{"compound": "NaBiIn2Cl6", "space_group": "P21/c", "method": "r²SCAN+rVV10", "mean atomic volume [Å³ per atom]": 28}
{"compound": "dinickel silicide", "space_group": "P-62m", "method": "r²SCAN", "mean atomic volume [Å³ per atom]": 11, "expt.": "Ni2Si (P63/mmc): volume = 10.22 Å³/atom (diffraction)"}
{"compound": "AlTa14", "space_group": "P42/mnm", "method": "r²SCAN", "mean atomic volume [Å³ per atom]": 18}
{"compound": "BO5PRa", "space_group": "P3221", "method": "r²SCAN", "mean atomic volume [Å³ per atom]": 14}
{"compound": "GaSiV6", "space_group": "Pm-3", "method": "GGA-PBEsol", "mean atomic volume [Å³ per atom]": 13}
{"compound": "ordered ScSe0.25S0.75", "space_group": "R-3m", "method": "r²SCAN+rVV10", "mean atomic volume [Å³ per atom]": 18}
{"compound": "Al4SbSe3", "space_group": "I4/mmm", "method": "r²SCAN", "mean atomic volume [Å³ per atom]": 21}
{"compound": "Dy3HoLi4Te8", "space_group": "R-3m", "method": "r²SCAN+rVV10", "mean atomic volume [Å³ per atom]": 28}